[DFT-PBEsol] LaY4In5 (P4/mmm, #123): volume = 26.2 Å³/atom
[DFT (r2SCAN)] CsMg4PAs2 (P4/mmm): volume = 26.3 Å³/atom
[hybrid DFT (HSE06)] GaAl2InAs2PSb (Pm, #6): volume = 25.1 Å³/atom
[rVV10] HfSnSe4 (P-3m1, #164), 2:2 superlattice: volume = 26.5 Å³/atom
[DFT (r2SCAN)] MnFe4Ir15 (P4/mmm, #123): volume = 13.8 Å³/atom
[DFT (r2SCAN)] Pd6Cu5Sn (Cmmm, #65): volume = 13.9 Å³/atom
[DFT (r2SCAN)] ScPd5Al4 (P4/mmm, #123): volume = 14.9 Å³/atom
[DFT (r2SCAN)] TaWIr6 (P-6m2, #187): volume = 14.6 Å³/atom
[r2SCAN+U] Tl2Cu(CO3)2 (P2_1/c, #14): volume = 14.4 Å³/atom; vs measured: volume 14.33 Å³/atom (diffraction)
[DFT (r2SCAN)] Co8Ga (I4/mmm, #139): volume = 11.1 Å³/atom
[r2SCAN+rVV10] RbGaZrBr6 (P-31c, #163): volume = 36.5 Å³/atom
[DFT (r2SCAN)] HfZrSiP (P-6m2): volume = 19.1 Å³/atom
[DFT (r2SCAN)] LaZr3N5 (Pnma, #62): volume = 13.6 Å³/atom
[hybrid DFT (HSE06)] SrMgS2O8 (P-3m1, #164): volume = 13.2 Å³/atom
[DFT (r2SCAN)] Fe5Ge2B (I4/mcm, #140): volume = 11.3 Å³/atom
[DFT (r2SCAN)] CaSnTeO6 (P312, #149): volume = 13.5 Å³/atom